Computed values

1. Li2O (Fm-3m), +0.8% uniaxial strain along [110]: HSE calculated band-gap energy 6.6 eV [lab value: unstrained Li2O (Fm-3m): optical gap = 6.6 eV (optical absorption)]
2. TlZr2(PO4)3 (R-3c): r²SCAN calculated band-gap energy 5.0 eV
3. monoclinic CdAt<sub>3</sub> (C2, no. 5): DD-PBE0 calculated band-gap energy 2.4 eV
4. ordered Hf<sub>0.5</sub>Zr<sub>0.5</sub>O<sub>2</sub> (Pm, no. 6), 3/3 superlattice: rSCAN calculated band-gap energy 4.1 eV
5. trigonal KPrMgCdS<sub>4</sub> (P3m1, no. 156): HSE (remark: 4f levels left out) calculated band-gap energy 3.2 eV
6. cubic ordered Hf<sub>0.5</sub>Zr<sub>0.5</sub>Mo<sub>2</sub> (F-43m, no. 216): r²SCAN calculated band-gap energy 0.0 eV
7. orthorhombic divanadium phosphide (Pnma, no. 62): rev-vdW-DF2 calculated band-gap energy 0.0 eV
8. tetragonal LaAl<sub>2</sub>Sb (P4/mmm, no. 123): r2SCAN+SOC calculated band-gap energy 0.0 eV
9. monoclinic Rb<sub>2</sub>AsGeH (P2<sub>1</sub>/m, no. 11), lattice parameters set to Rb<sub>2</sub>AsSnH values: GW (G0W0@r2SCAN) calculated band-gap energy 0.8 eV
10. monoclinic Na<sub>2</sub>CaMgF<sub>6</sub> (P2<sub>1</sub>/c, no. 14): HSE calculated band-gap energy 9.1 eV
11. Pb4SSeTe2 (P4/mmm, #123): DFT-LDA calculated band-gap energy 0.0 eV
12. tetragonal CuAgAl<sub>2</sub>Te<sub>4</sub> (I-4, no. 82): GGA-PBEsol calculated band-gap energy 1.1 eV
13. rhombohedral NaFeS<sub>3</sub> (R-3, no. 148), +2% (0001) biaxial strain: vdW-DF3-opt1 calculated band-gap energy 0.0 eV
14. tetragonal ScAl<sub>4</sub>P<sub>5</sub> (I-4, no. 82): GGA-PBEsol calculated band-gap energy 1.7 eV
15. SnNb2O6 (C2/c): rVV10 calculated band-gap energy 1.9 eV [lab value: band gap = 2.4 eV]
16. trigonal In<sub>2</sub>UO<sub>6</sub> (P321, no. 150): HSE calculated band-gap energy 3.8 eV